Compound, Symmetry, Case, Theory, Result, measured
Sr2FeSi2O7, P-421m, -, "r2SCAN, quasi-harmonic to first order, at constant pressure, with the electrons' part, if any", heat capacity at constant pressure at room temperature (r2SCAN) 217 J/(mol K), -
CsSiBr₃, R3m, -, "PET-MAD, harmonic (on a structure that the potential relaxed and DFT didn't)", "edge ratio ν_high/ν_low of the lowest-lying vibrational band gap predicted by an ML potential (1 for a gapless spectrum) 1.19; zero-point vibrational energy (ZPVE) from a machine-learning interatomic potential 19.3 meV atom⁻¹; vibrational entropy at 298 K from a machine-learning potential 261.5 J/(mol K); lattice specific heat C_v at 298 K (harmonic phonons, ML potential) 120.0 J/(mol K)", -
Li2Ni5FeO8, Cmmm, -, "r2SCAN+U, harmonic", first phononic bandgap edge ratio f_upper/f_lower from r2SCAN+U (1 when there is no gap) 1; zero-point vibrational energy (ZPVE) calculated with r2SCAN+U 62.2 meV atom⁻¹; phonon entropy at 298 K calculated with r²SCAN+U 285 J/(mol K), -
Pd₂Si, Fm3̄m, -, PET-OMAD-S (machine-learned potential), lowest optical-branch frequency at the BZ center (negative for an imaginary mode) 195.7 cm-1; average linear thermal expansion coefficient at room temperature 10.04 ×10⁻⁶ K⁻¹; Grüneisen parameter at room temperature 2.074; C_p at room temperature 69.81 J/(mol K); entropy at 298.15 K 91.71 J/(mol K), Pd2Si (P-62m): linear thermal expansion coefficient 15.5 10⁻⁶/K
cubic BAs, F4̄3m, pressure: 6 GPa, PBEsol, average linear thermal expansion coefficient at room temperature 3.148 ×10⁻⁶ K⁻¹; Grüneisen parameter at room temperature 0.740; C_p at room temperature 33.42 J/(mol K); entropy at 298.15 K 30.64 J/(mol K), "BAs (F-43m) at ambient pressure: heat capacity 34.98 J/(mol K) (300 K, handbook value), standard entropy 31.5 J/(mol K) (298 K); BAs (cubic, F-43m) at ambient pressure: linear thermal expansion coefficient 4.2 10⁻⁶/K, Grüneisen parameter 0.82"
YCd2In, P4/mmm, -, "r2SCAN, harmonic", "r2SCAN ratio of the top to the bottom of the first phonon gap (1 if gapless) 1.19; zero-point vibrational energy (ZPVE) from the r2SCAN meta-GGA 17.9 meV atom⁻¹; lattice vibrational entropy (r2SCAN, T = 298 K) 185.2 J/(mol K)", -
PaZrTc₂, Fm3̄m, -, "PBEsol, quasi-harmonic to first order, at constant pressure", C_p at room temperature (PBEsol) 100.0 J/(mol K), -
CdGeO₃ ilmenite, R3̄, -, PBEsol, average linear thermal expansion coefficient at room temperature 7.713 ×10⁻⁶ K⁻¹; Grüneisen parameter at room temperature 1.346; C_p at room temperature 96.90 J/(mol K); entropy at 298.15 K 99.65 J/(mol K), -
LiTlHgSe2, I-4m2, element: Tl, "a learned potential, harmonic, on a structure that the potential relaxed and DFT didn't", edge ratio ν_high/ν_low of the lowest-lying vibrational band gap predicted by an ML potential (1 for a gapless spectrum) 1.3; zero-point vibrational energy (ZPVE) from a machine-learning interatomic potential 23.4 meV atom⁻¹; vibrational entropy at 298 K from a machine-learning potential 234.5 J/(mol K); centroid of the Tl partial VDOS from a machine-learned force field (MLFF) 31 cm-1; √⟨u²⟩ per Cartesian direction for Tl at T = 298 K (machine-learned force field) 0.225 Å, -
YGe₃, Cmcm, -, "PET-OMAD, quasi-harmonic to first order, at constant pressure (on a structure that the potential relaxed and DFT didn't)", MLIP-predicted specific heat at constant pressure at room temperature 98.8 J/(mol K), -
La3Ti2O7, I4/mmm, "double counting: following, kelvin: 600", PBEsol+DMFT at 600 K, relative DMFT spectral weight of the magnetic ions at the poorer gap edge (taken as 0 for no gap or a gap set by a wide band) 0.0 %; electronic heat capacity coefficient by DMFT 18 mJ/(mol K²), -
TiHfCN, P4/mmm, -, PBEsol, entropy at 298.15 K 68.68 J/(mol K), -
Na₂ZnGeSe₄, I4̄2m, -, "PET-OMAD, quasi-harmonic to first order, at constant pressure (on a structure that the potential relaxed and DFT didn't)", MLIP-predicted specific heat at constant pressure at room temperature 198.4 J/(mol K), -
ordered GaP₀.₅Sb₀.₅, P3m1, -, PET-OMAD-S (machine-learned potential), lowest optical-branch frequency at the BZ center (negative for an imaginary mode) 51.88 cm-1; average linear thermal expansion coefficient at room temperature 6.434 ×10⁻⁶ K⁻¹; CTE perpendicular to c at room temperature 11.07 ×10⁻⁶ K⁻¹; linear expansion coefficient α_∥c at room temperature -2.830 ×10⁻⁶ K⁻¹; Grüneisen parameter at room temperature 0.735; C_p at room temperature 46.34 J/(mol K), -
LiSrScF₆, P3̄1c, -, "r2SCAN, harmonic, at constant volume", C_V(298 K) from r2SCAN harmonic phonons 191.7 J/(mol K), -
AgTmTe2, P-421m, -, "PBEsol, harmonic", "PBEsol vibrational entropy S_vib at 298 K 189.6 J/(mol K); min ω_ph(q) over cell-doubling q (PBEsol, < 0 if imaginary) 30 cm-1; PBEsol maximum zone-center phonon frequency without the nonanalytic term 153 cm-1; ⟨ω_ph⟩ from PBEsol 95 cm-1; PBEsol zero-point energy 17.7 meV atom⁻¹; ratio of upper to lower edge frequency of the lowest phonon band gap (PBEsol, 1 if no gap) 1", -